{"formula": "C14H14Cl2N2OZn (P-1, 68 atoms per cell, 293 K, diffraction)", "source": "measured", "volume of the conventional unit cell": "768 Å³, or 11.29 Å³ per atom"}
{"formula": "ErAuSn (F-43m, 12 atoms per cell, powder X-ray diffraction)", "source": "measured", "volume of the conventional unit cell": "288.1 Å³, or 24.01 Å³ per atom"}
{"formula": "LaSn3 (Pm-3m, 4 atoms per cell)", "source": "measured", "volume of the conventional unit cell": "108.5 Å³, or 27.12 Å³ per atom"}
{"formula": "H12RuSN4Cl2O2 (Pnma, Z = 4, 100 K, diffraction)", "source": "measured", "volume of the conventional unit cell": "942.3 Å³, or 10.71 Å³ per atom"}
{"formula": "SrSb2O6 (P-31m, Z = 1, 294 K, diffraction)", "source": "measured", "volume of the conventional unit cell": "129.2 Å³, or 14.35 Å³ per atom"}
{"formula": "Y2Cu2O5 (Pna21, 36 atoms per cell, diffraction)", "source": "measured", "volume of the conventional unit cell": "472.9 Å³, or 13.14 Å³ per atom"}
{"formula": "Eu2Si (Pnma, 12 atoms per cell, diffraction)", "source": "measured", "volume of the conventional unit cell": "370.5 Å³, or 30.87 Å³ per atom"}
{"formula": "NdN (NaCl type, Fm-3m, Z = 4)", "source": "measured", "volume of the conventional unit cell": "135.1 Å³, or 16.89 Å³ per atom"}
{"formula": "SrSnAu (Pnma, 36 atoms per cell, diffraction)", "source": "measured", "volume of the conventional unit cell": "932.6 Å³, or 25.91 Å³ per atom"}
{"formula": "CeIn3 (Pm-3m, 4 atoms per cell, powder, 293 K, measured on cooling, X-ray diffraction)", "source": "measured", "volume of the conventional unit cell": "103 Å³, or 25.76 Å³ per atom"}
{"formula": "ZrBr3 (hexagonal, P63/mcm, 8 atoms per cell, X-ray powder diffraction)", "source": "measured", "volume of the conventional unit cell": "249 Å³, or 31.12 Å³ per atom"}
{"formula": "ZnCl2 (β, P42/nmc, Z = 2)", "source": "measured", "volume of the conventional unit cell": "146.3 Å³, or 24.38 Å³ per atom"}
{"formula": "FeO (wustite, Fm-3m, 8 atoms per cell, diffraction)", "source": "measured", "volume of the conventional unit cell": "80.11 Å³, or 10.01 Å³ per atom"}
{"formula": "CaCuAs2O7 (P21/c, Z = 4, diffraction)", "source": "measured", "volume of the conventional unit cell": "570.8 Å³, or 12.97 Å³ per atom"}
{"formula": "Mg2Ge (Fm-3m, 12 atoms per cell)", "source": "measured", "volume of the conventional unit cell": "260.3 Å³, or 21.69 Å³ per atom"}
{"formula": "MgAl2O4 (Fd-3m, Z = 8, powder)", "source": "measured", "volume of the conventional unit cell": "525.8 Å³, or 9.39 Å³ per atom"}
{"formula": "RbC4O4N3H2 (P21/c, Z = 4, 298 K, diffraction)", "source": "measured", "volume of the conventional unit cell": "668.8 Å³, or 11.94 Å³ per atom"}
{"formula": "Cu6PbO8 (murdochite, Fm-3m, 60 atoms per cell)", "source": "measured", "volume of the conventional unit cell": "781.2 Å³, or 13.02 Å³ per atom"}
{"formula": "Hg4As2I3 (Pa-3, 72 atoms per cell, diffraction)", "source": "measured", "volume of the conventional unit cell": "2196 Å³, or 30.51 Å³ per atom"}
{"formula": "Ti (hcp (α), P63/mmc, 2 atoms per cell, 293 K, X-ray diffraction)", "source": "measured", "volume of the conventional unit cell": "35.27 Å³, or 17.64 Å³ per atom"}
{"formula": "LiClO4(H2O)3 (H4_18 type, P63mc, 30 atoms per cell)", "source": "measured", "volume of the conventional unit cell": "281 Å³, or 9.37 Å³ per atom"}
{"formula": "C9H8 (P21/c, Z = 4, 291 K, diffraction)", "source": "measured", "volume of the conventional unit cell": "630.2 Å³, or 9.27 Å³ per atom"}
{"formula": "YbAgS2 (I41/amd, 16 atoms per cell, diffraction)", "source": "measured", "volume of the conventional unit cell": "338.6 Å³, or 21.16 Å³ per atom"}
{"formula": "CsMnInTe3 (C2/c, 96 atoms per cell, 293 K, diffraction)", "source": "measured", "volume of the conventional unit cell": "3707 Å³, or 38.62 Å³ per atom"}